{"formula": "Ag2Pt5Pd", "sg": "I4/mmm", "xc": "r²SCAN", "magnetization [T]": 0.093, "spin polarization at EF [%]": -7}
{"formula": "UPS", "sg": "P4/nmm", "xc": "r²SCAN", "magnetization [T]": 0.50, "spin polarization at EF [%]": 65, "experiment": "saturation moment per atom = 0.3467 μB (5 K, spontaneous moment from easy-axis magnetisation)"}
{"formula": "AlPtCaBa", "sg": "R3m", "xc": "r2SCAN+rVV10", "magnetization [T]": 0.065, "spin polarization at EF [%]": 4}
{"formula": "MnCu3LiSe4", "sg": "P-43m", "xc": "r²SCAN", "magnetization [T]": 0.19, "spin polarization at EF [%]": 97}
{"formula": "Al2MnTi", "sg": "Cmcm", "xc": "r²SCAN", "magnetization [T]": 0.48, "spin polarization at EF [%]": -28}
{"formula": "Cr2MoV", "sg": "P4/mmm", "xc": "r²SCAN", "magnetization [T]": 0.14, "spin polarization at EF [%]": -39}
{"formula": "Pd14NiFe", "sg": "Amm2", "xc": "r²SCAN", "magnetization [T]": 0.46, "spin polarization at EF [%]": -72}
{"formula": "NiK2Cl2F2", "sg": "C2/m", "xc": "r2SCAN+U", "magnetization [T]": 0.16}
{"formula": "Ru2Ba3O7", "sg": "Cmmm", "xc": "r2SCAN+rVV10", "magnetization [T]": 0.29, "spin polarization at EF [%]": -78}
{"formula": "Re6Eu2S11", "sg": "R-3c", "xc": "r²SCAN", "magnetization [T]": 0.44}
{"formula": "Ta2CrTe6", "sg": "P-1", "xc": "r2SCAN+rVV10", "magnetization [T]": 0.023, "spin polarization at EF [%]": -35}
{"formula": "Fe7Sb10O18Cl8", "sg": "P-1", "xc": "r2SCAN+U+rVV10", "magnetization [T]": 0.061}
{"formula": "Fe4Ta", "sg": "I4/m", "xc": "r²SCAN", "magnetization [T]": 1.56, "spin polarization at EF [%]": -19}
{"formula": "Ni6MnHf", "sg": "P63/mmc", "xc": "r²SCAN", "magnetization [T]": 0.68, "spin polarization at EF [%]": -28}
{"formula": "Pd3IrLa2As4", "sg": "P-4m2", "xc": "r²SCAN", "magnetization [T]": 0.019, "spin polarization at EF [%]": 9}
{"formula": "TiNb2Sn", "sg": "P42/mmc", "xc": "r²SCAN", "magnetization [T]": 0.20, "spin polarization at EF [%]": 12}